Simulation summary

B3LYP gives α-Ce$_3$Al a Ce spin moment of 1.16 μ_B.
revPBE+D3 predicts that C15 CePt$_2$ has a Ce spin moment of 0.70 μ_B.
BEEF-vdW predicts that CeRhIn$_5$ (P4/mmm) has a Ce spin moment of 0.99 μ_B. When it is measured, the ordered moment is 0.59 μB (tetragonal HoCoGa5-type, single crystal, for Ce, neutron diffraction refinement).